DFT results

When CdCl2-type cobalt chloride (r2SCAN+U+rVV10 relaxed structure) is calculated with r²SCAN with its own U and V, the calculated band gap Eg is 4.6 eV. In experiments on CoCl2 (R-3m), the optical gap is 3.35 eV (single crystal, charge-transfer absorption edge).
We ran DD-r²SCANH with spin-orbit coupling on bismuth scandium oxide (BiScO4) (space group P2/c, monoclinic) and found that its calculated band gap Eg is 3.1 eV.
We ran HSE on C13H15NO5S (space group P-1) and found that its calculated band gap Eg is 3.5 eV.
We ran r²SCAN on Na3BeAlSi2O8 (space group P21212, orthorhombic) and found that its calculated band gap Eg is 5.1 eV.
We ran HSE on TlAcGeS4 (space group P21/m, monoclinic) and found that its calculated band gap Eg is 3.0 eV.
When palladium gold fluoride (PdAu2F5) (space group C2/m, monoclinic) is calculated with HSE, the calculated band gap Eg is 0.0 eV.
We ran TASK on Rb2ZrCl4Br2 (space group I4/m, tetragonal) and found that its calculated band gap Eg is 4.4 eV. In the lab, Rb2ZrCl4Br2 (alloy, Fm-3m) shows an optical gap of 3.78 eV (optical band gap).
We ran HSE on ordered Ta0.5Nb0.5O2 (space group C2/m, monoclinic) and found that its calculated band gap Eg is 0.8 eV.
When the random-alloy phase of ZnGe0.75Si0.25N2 (space group Pna21, orthorhombic) is calculated with HSE, the calculated band gap Eg is 3.7 eV.
We ran HSE12s on Ge3C (space group P-3m1, trigonal) (fixed Si3C cell) and found that its calculated band gap Eg is 0.0 eV.
When barium strontium titanium oxide (BaSr2Ti3O9) (space group P-3m1, trigonal) (+2.4% [11-20] uniaxial strain, lateral dimensions fixed) is calculated with HSE, the calculated band gap Eg is 3.1 eV.
When intermetallic Ni5Al3 (space group Cmmm, orthorhombic) (under biaxial strain of +2% in the (100) plane, other dimensions fixed) is calculated with OFR2, the calculated band gap Eg is 0.0 eV.
We ran HSE on BiCuPdS3 (space group P212121) and found that its calculated band gap Eg is 1.3 eV.
We ran DD-RSH-CAM on Mg2Zn3CdS2Se4 (space group P1, triclinic) (under biaxial strain of -1.5% in the (100) plane) and found that its calculated band gap Eg is 3.5 eV.
We ran HSE on K6HgF8 (space group R-3) and found that its calculated band gap Eg is 5.4 eV.
When Ti3Pt (space group Pm-3n) (+2% biaxial strain in the (111) plane, other dimensions held) is calculated with MS2, the calculated band gap Eg is 0.0 eV. As measured, unstrained Ti3Pt (A15, Pm-3n) has a band gap of 0 eV (a metal, no gap).